Simulation summary

As measured, CuInTe2 (I-42d) has a Young's modulus of 64 GPa (chalcopyrite, ultrasound) and a Poisson's ratio of 0.313.
Q: What does revPBE give for chalcopyrite copper indium ditelluride?
A: The aggregate shear modulus is 18.8 GPa, the polycrystalline Young's modulus E is 48.5 GPa, the isotropic Poisson's ratio is 0.289, the C11 is 54.2 GPa, the C12 is 30.8 GPa and the C13 is 30.1 GPa.

Task: estimate the r²SCAN+rVV10 result for WMoTeSeS2 (space group P3m1).
Answer: 5d-projected electron count per W site in the occupied bands 5.1, band center ε_5d − EF of occupied W states -3.56 eV, 4d-projected electron count per Mo site in the occupied bands 5.2, band center ε_4d − EF of occupied Mo states -3.78 eV, 5s-projected electron count per Te site in the occupied bands 1.8 and band center ε_5s − EF of occupied Te states -11.58 eV

Q: What does DFT (PBEsol) give for Pd2Fe6LaNaSb24 (space group R-3)?
A: The cell volume per atom is 22.3 Å^3/atom.

Task: estimate the r2SCAN meta-GGA result for the VHfLa2N5 (0 1 0) surface (space group Cmc21) (N termination above N, from the bulk band edges).
Answer: surface EA 4.25 eV

Q: What does r2SCAN meta-GGA give for a defect pair of the F interstitial and a Zr substitutional on Hf in monoclinic hafnium(IV) oxide (remark: the host may rearrange around Zr_Hf–F_i(0); Zr_Hf–F_i can rearrange into a lower defect)?
A: The E(1-/0) - E_VBM is 0.60 eV.

Measurements on MgNi2Sb (Fm-3m) find a = 6.06 Å (Cu2AlMn type (L21)).
Q: What does r2SCAN meta-GGA give for MgNi2Sb (space group Fm-3m)?
A: The lattice parameter a is 6.111 Å, the mass density is 7.669 g/cm^3, the mean nearest-neighbour (NN) spacing is 2.646 Å, the min. Ni–1NN distance is 2.646 Å and the d_max from Ni to its first coordination shell is 2.646 Å.

Task: estimate the r2SCAN meta-GGA result for Zn2YLaAs2O2 (space group P4mm) (at 600 K).
Answer: median free path ℓ of the phonons that carry heat 6.6 nm, median speed of heat-carrying phonons 2.4 km/s and median phonon scattering time for heat-carrying modes 3.4 ps

Q: What does r²SCAN+rVV10 give for BaCeAuSe3 (space group Cmcm)?
A: The ΔE_hull is 0.0 meV/atom, the cohesive energy Ec is 4.85 eV atom⁻¹, the mass density is 7.08 g/cm^3 and the E_form (SOC) is -1.760 eV atom⁻¹.

Q: What does HSE06+SOC give for AgIn2AsSe2 (space group I-4m2)?
A: The effective mass of holes mh along the highest-mass direction is 0.82 mₑ, the density-of-states mass md* for holes is 0.44 mₑ and the effective density of states for holes at T = 300 K is 7.4e+18 cm⁻³.

Q: What does r²SCAN+rVV10 give for C8H7N3O3 (space group Cc)?
A: The 2p-projected electron count per N site in the occupied bands is 2.7 and the band center ε_2p − E_VBM of occupied N states is -6.11 eV.

Q: What does r²SCAN+rVV10 give for CuAs2F8 (space group C2/m)?
A: The energy offset ΔE to the next same-spin valence band is 0.14 eV.

Q: What does r2SCAN meta-GGA give for VCr3Al2 (space group P4mm)?
A: The bare conduction-electron plasma energy Ep is 3.08 eV, the lowest unscreened intraband plasma energy over electric-field directions is 1.42 eV, the lowest volume plasmon energy Ep is 17.89 eV, the total solar absorptance of an opaque surface is 49 %, the visible light transmission (VLT) through a 10 nm film is 19 % and the hyperbolic bandwidth is 0.16 eV.

Task: estimate the r²SCAN+U shifted to the HSE06 gap result for FeMg3Si2O8 (space group Pmc21).
Answer: direct optical absorption onset E_onset at 1 μm⁻¹ 5.40 eV, computed energy difference ΔE (absorption onset minus band gap) 1.67 eV, direct optical absorption onset E_onset at 10 μm⁻¹ 6.76 eV, α_dir(589 nm) 0.00 per μm and ideal solar cell efficiency η (thickness L = 0.5 μm, direct absorption) 0.0 %

Task: estimate the r²SCAN+rVV10 with HSE06 band edges result for the H interstitial in Cd3Mg2Se5 (space group I-4m2) (in the growth that favours it most).
Answer: formation energy at the VBM for charge state +1 0.47 eV and formation energy at the VBM for charge state -1 3.79 eV

Task: estimate the r2SCAN meta-GGA result for Zr2BBi (space group P63/mmc).
Answer: imaginary dielectric function ε2 (interband only) at 0.5 eV 28, imaginary dielectric function ε2 (interband only) at 0.75 eV 26, imaginary dielectric function ε2 (interband only) at 1 eV 25, imaginary dielectric function ε2 (interband only) at 1.25 eV 26, imaginary dielectric function ε2 (interband only) at 1.5 eV 29 and imaginary dielectric function ε2 (interband only) at 2 eV 20

Task: estimate the r²SCAN+rVV10 result for Imm2 Cu2GeTe3(101) on Fd-3m Ge(111) (remark: this method failed a lab check: work of separation).
Answer: work of separation per unit area 1.80 J m⁻²

Task: estimate the r²SCAN+U result for quadruple perovskite strontium copper titanate.
Answer: mean Sr Bader volume 13.7 Å³, mean Cu Bader volume 9.6 Å³, mean Ti Bader volume 6.8 Å³ and mean O Bader volume 11.3 Å³

Task: estimate the rVV10 result for Sn2ZrS4Se2 (space group Cm) (-0.75% biaxial strain in the (010) plane).
Answer: computed bandgap energy 0.17 eV

Q: What does r²SCAN+rVV10 give for PdAg2Cl5 (space group Cmcm)?
A: The reflectance (λ = 450 nm) is 22 %, the reflectance (λ = 550 nm) is 25 %, the reflectance (λ = 633 nm) is 36 % and the reflectance (λ = 650 nm) is 36 %.

Q: What does r²SCAN+rVV10 give for Ba3Cu (space group Cmcm)?
A: The 5p-projected electron count per Ba site in the occupied bands is 6.0, the band center ε_5p − EF of occupied Ba states is -14.39 eV, the 3d-projected electron count per Cu site in the occupied bands is 9.9 and the band center ε_3d − EF of occupied Cu states is -2.76 eV.

Task: estimate the r²SCAN+rVV10 with HSE06 band edges result for the AlNbO4 (110)/CsF (110) heterojunction.
Answer: valence band offset (AlNbO4 relative to CsF) 1.88 eV and conduction band offset (AlNbO4 relative to CsF) -0.35 eV

Q: What does HSE06 hybrid DFT give for AgVF6 (space group P42/mcm)?
A: The computed bandgap energy is 2.51 eV.

Q: What does r2SCAN meta-GGA give for Ta5N6 (space group P63/mcm)?
A: The resistivity ρ at 300 K is 139.3 μΩ cm.

Task: estimate the r²SCAN+rVV10 result for ZnCoBaP (space group P4/nmm).
Answer: bare conduction-electron plasma energy Ep 4.63 eV, lowest unscreened intraband plasma energy over electric-field directions 2.01 eV, lowest volume plasmon energy Ep 10.62 eV, plasmonic quality factor −ε1/ε2 at 633 nm 0.66, total solar absorptance of an opaque surface 40 % and visible light transmission (VLT) through a 10 nm film 44 %

Task: estimate the r²SCAN+rVV10 result for Cs2PtCl4 (cesium tetrachloroplatinate(II)) (space group P4/mmm).
Answer: rms displacement of Cs along c at 298 K 0.151 Å, root mean square atomic displacement (Cs, ⊥ c, 298 K) 0.188 Å, rms displacement of Pt along c at 298 K 0.143 Å, root mean square atomic displacement (Pt, ⊥ c, 298 K) 0.145 Å, rms displacement of Cl along c at 298 K 0.191 Å and root mean square atomic displacement (Cl, ⊥ c, 298 K) 0.157 Å

Task: estimate the Eliashberg theory (on r²SCAN's linear response, with PBEsol's spin-orbit correction) result for rock salt protactinium mononitride.
Answer: electronic heat capacity coefficient calculated with r2SCAN, after any correction for spin-orbit interaction 2.85 mJ/(mol K²), r2SCAN superconducting critical temperature from the anisotropic Eliashberg equations with any spin–orbit coupling (SOC) correction applied 0.0 K, electron-phonon coupling parameter λel-ph 0.11, isotropic Migdal–Eliashberg critical temperature 0.0 K, electron–phonon coupling constant times mean square phonon energy (r2SCAN, including any spin–orbit correction) 106 meV² and r2SCAN logarithmically averaged phonon energy ħω_log, with the spin-orbit coupling correction if any 22.9 meV

Task: estimate the r2SCAN meta-GGA result for Ru3YbB2 (space group P6/mmm).
Answer: imaginary dielectric function ε2 (interband only) at 0.5 eV 69, imaginary dielectric function ε2 (interband only) at 0.75 eV 67, imaginary dielectric function ε2 (interband only) at 1 eV 64, imaginary dielectric function ε2 (interband only) at 1.25 eV 37, imaginary dielectric function ε2 (interband only) at 1.5 eV 20 and imaginary dielectric function ε2 (interband only) at 2 eV 14

Task: estimate the r²SCAN+SOC result for CrMg2CaN4 (space group Pmn21).
Answer: thermopower S (undoped, T = 900 K) -92 μV K⁻¹

Task: estimate the HSE06 hybrid DFT result for a Ga substitutional on Zn in Zn2Hg3Te5 (space group Cm) (1 in 6) (remark: doubtful).
Answer: energy of substitution 1.21 eV

Task: estimate the G0W0 from r²SCAN result for Sc3S4 (space group I4/mmm).
Answer: G0W0 quasiparticle lifetime of electrons 2 eV above the Fermi level 2.5 fs, mean free path for inelastic scattering of 2 eV electrons at the G0W0 level 0.6 nm, mean free path for inelastic scattering of 5 eV electrons at the G0W0 level 0.5 nm, G0W0 hole lifetime at 2 eV 17.3 fs and hole λ_inel (2 eV, G₀W₀) 4.1 nm

Task: estimate the r²SCAN+U result for garnet-type Cr2Mn3Ge3O12.
Answer: magnitude of e²qQ/h at the Cr site 0.504 MHz, Cr NQR frequency ν_NQR (highest line) 0.252 MHz, electric field gradient (EFG) Vzz at germanium nuclei -4.53 ×10²¹ V/m², ηQ(Ge) 0.00, magnitude of e²qQ/h at the Ge site 21.5 MHz and Ge NQR frequency ν_NQR (highest line) 3.58 MHz

Q: What does AMSET (on r²SCAN's bands) give for Zn2SeS (space group P-42c)?
A: The electron drift mobility in the PV cell is 353.5 cm² V⁻¹ s⁻¹ and the μp in the cell is 35.2 cm² V⁻¹ s⁻¹.